At the r²SCAN level, AuCuAl [Ama2] shows a bulk resistivity at room temperature of 7.0 μΩ-cm.
At the HSE level, tetragonal Bi$_{2}$ClLaO$_{4}$ [P4/mmm] shows a calculated smallest direct gap of 2.84 eV, a ρ$_{calc}$ of 7.63 g/cm3 and an energy relative to competing phases of -32 meV/atom. Experimentally, Bi2ClLaO4 (P21/c) has a band gap of 2.79 eV (powder, optical absorption edge).
At the r²SCAN+rVV10 level, Hg substituting for Ga (6-fold site) in α-Ga4GeO8 [C2/m] (1 in 8) shows a total spin magnetic moment of the cell of 1 Bohr magnetons and a largest atomic spin magnetic moment of 0.266 Bohr magnetons.
According to r²SCAN, Rb2K4Au2O [I4/mmm] has a formation enthalpy of -0.49 eV per atom.